Computed values

La3Au3Sb4 (lanthanum gold antimonide) (I-43d), compare: elements by DFT (LDA) => LDA equilibrium volume 24.97 Å^3/atom, LDA formation energy -1.001 eV per atom
LaWO3N (Cc), compare: mixture by DFT (LDA) => LDA equilibrium volume 13.58 Å^3/atom, LDA formation energy -2.601 eV per atom
RhSn2 intermetallic (I4/mcm), compare: structure by DFT (LDA) => LDA equilibrium volume 18.91 Å^3/atom, LDA formation energy -0.438 eV per atom; vs measured: volume 19.37 Å³/atom (diffraction)
NaNbSe2 (P63/mmc), compare: elements by DFT (LDA) => LDA equilibrium volume 19.32 Å^3/atom, LDA formation energy -1.088 eV per atom; vs measured: volume 20.10 Å³/atom (diffraction)
Hf3Ni3Sb4 (hafnium nickel antimonide) (I-43d), compare: mixture by DFT (LDA) => LDA equilibrium volume 17.63 Å^3/atom, LDA formation energy -0.646 eV per atom
ScPdAs (scandium palladium arsenide) (P-62m), compare: structure by DFT (LDA) => LDA equilibrium volume 16.20 Å^3/atom, LDA formation energy -1.199 eV per atom